DFT results

At the DFT (PBE) level, kotoite-type magnesium orthoborate shows a volume of 9.6 Å³/atom. When Mg3(BO3)2 (Pnnm) is measured, the volume is 9.29 Å³/atom (diffraction). At the LDA (VWN) level, Cu3Au-type MnNi3 (-2% uniaxial deformation along [110]) shows a net magnetic moment of 1.08 μB/atom. Measurements on unstrained MnNi3 (Cu3Au type, Pm-3m) find a saturation moment per atom of 1.1 μB (0 K, ordered state). According to r2SCAN meta-GGA, the (001) surface of Ir2ZnSi (space group P4/mmm) has a work function of 4.09 eV. According to r2SCAN meta-GGA, BeNiP (space group Pnma, No. 62) has a theoretical band gap of 0.00 eV. According to r2SCAN meta-GGA, Ba3Pd3Sn (space group Cmcm, No. 63) has a mean Bader basin volume (Ba) of 29.0 Å³, a mean Bader basin volume (Pd) of 28.2 Å³ and a mean Bader basin volume (Sn) of 32.2 Å³. At the SCAN+rVV10 level, C6H10O3 (space group P3_2, No. 145) (pressure: 6 GPa) shows a volume of 6.6 Å³/atom. Measurements on C6H10O3 (P32) at ambient pressure find a volume of 8.81 Å³/atom (180 K, diffraction). According to DFT (PBEsol), CaO6WZn2 (space group R3, No. 146) has a volume of 11.8 Å³/atom. According to r2SCAN+rVV10 with HSE06 band edges, Si on Ga's site in InGaAlSb3 (space group Imm2) (in the growth that favours it most) has a formation energy with Fermi level in mid gap of 0.84 eV. According to PET-OMat-S (machine-learned potential), CoCrFe4 (space group F-43m, No. 216) has a lowest optical phonon at the zone centre (negative if imaginary) of 70.91 cm⁻¹. At the PET-OMAD-S (machine-learned potential) level, Ga4La2Lu3Zr (space group C222, No. 21) shows a highest zone-centre vibration of the computed cell of 213.1 cm⁻¹ and an energy of mixing from LaLu2Ga2 and LaZr2Ga2 in the I4/mmm structure of 28.71 meV/atom. At the r2SCAN with HSE06 band edges level, a vacancy on the sulfur sublattice (VS) in CdCu2S3SeSi (space group Cm, No. 8) (2a site (0.89, 0, 0.74), most favorable growth conditions for the defect) shows a formation energy with Fermi level at valence band top (charge +2) of 0.91 eV, a formation energy with Fermi level at valence band top (charge +1) of 2.00 eV, a formation energy with Fermi level at valence band top (charge 0) of 1.70 eV, a formation energy with Fermi level at valence band top (charge -1) of 3.73 eV and a formation energy with Fermi level at valence band top (charge -2) of 5.93 eV. At the r2SCAN meta-GGA level, N2SrTa (space group R-3m, No. 166) (lattice fixed to that of CaTaN2) shows a mean distance to the nearest neighbour of 2.219 Å and a mean distance from the Sr site to its 6 nearest neighbours of 2.474 Å.